Calculated properties

Crystal & Space group & Case & Functional & Remark & Result & experiment \\
\hline
Nowotny–Juza lithium zinc phosphide & - & uniaxial [001] strain of -1% & PET-MAD-S 1.6 (machine-learned potential) & - & volume per atom 15 Å^3/atom & unstrained LiZnP (F-43m): volume 16.08 Å³/atom (diffraction) \\
RbPtTl$_{4}$Se$_{2}$ & P4/mmm, no. 123 & - & r2SCAN+rVV10 & - & volume per atom 30 Å^3/atom & - \\
Ba$_{3}$SiO & Pm$\bar{3}$m, no. 221 & - & HSE06 with spin-orbit coupling & - & HSE06 band gap including spin–orbit coupling 0.00 eV; signed inversion gap at the HSE06 level (positive if normal, negative if inverted) -0.23 eV & - \\
Li2BaAg & P4/nmm & - & r²SCAN & - & net magnetization 0.0 μB per atom & - \\
Cu2Te & P6/mmm & - & r²SCAN & - & calculated density 6.07 g/cc; crystal binding energy relative to isolated atoms 3.27 eV per atom; total DOS at the Fermi energy 0.33 per eV per atom & Cu2Te (hexagonal, P6/mmm): density 7.27 g/cm³; Cu2Te (phase not stated): cohesive energy 3.18 eV per atom (heats of formation) \\
rock-salt cadmium selenide & - & - & revPBE+D3(BJ) & doubtful & DOS within ~0.2 eV of E$_{F}$ 0.148 states/eV per atom & - \\
dolomite CaMgC2O6 & R-3 & - & GGA-PBEsol & doubtful & reciprocal of the direction-averaged inverse hole effective mass 3.872 m_0 & - \\
BaNd$_{2}$ZnS$_{5}$ & I4/mcm, no. 140 & - & r2SCANh & 4f levels left out & computed electronic band gap 2.1 eV & - \\